Lutetium
Electron affinity: 0.24 eV

Hafnium
Electron affinity: 0.18 eV